Simulation summary

According to r2SCAN, BiBO3 (P2_1/c) has a net spin moment of 0.00 μB/atom. According to PBE, Cr3Co3SiAs2 (P-62m) has a V/N of 12.6 Å^3/atom. At the mBJ level, CsAu (Pm-3m) (at 3 GPa) shows a calculated lowest direct band-gap energy E_dir of 0.781 eV. At the r2SCAN+rVV10 level, HgRaPo2 (I4/mcm) shows a bulk modulus K of 32 GPa. At the PBEsol level, the rubidium potassium telluride RbKTe (F-43m) shows a static k value of 6.1. According to r2SCAN+U+rVV10, the manganese zirconium bromide MnZrBr6 (R-3) has a calculated band gap of 2.60 eV. According to SCAN, MoSnS2Se2 (P3m1) has a density of states within about 0.4 eV of the Fermi energy of 0.170 states/eV per atom. Measurements on Y (P63/mmc) find a resistivity of 72.5 μΩ cm (in the basal plane, 295 K, handbook value), a resistivity of 34.6 μΩ cm (hexagonal, single crystal, along c, 298 K) and an electron–phonon coupling constant of 0.3 (α). According to r2SCAN, hcp Y (P63/mmc) has a frequency of the lowest Γ-point optical mode (negative values denote imaginary frequencies) of 84.51 cm⁻¹, an e-ph resistivity at 300 K (I ∥ ab) of 90.27 uOhm cm, a phonon-limited electrical resistivity ρ_c at 300 K of 37.15 uOhm cm, an electron-phonon coupling constant λ of 0.721 and an electron mean free path (EMFP) at 300 K of 1.948 nm.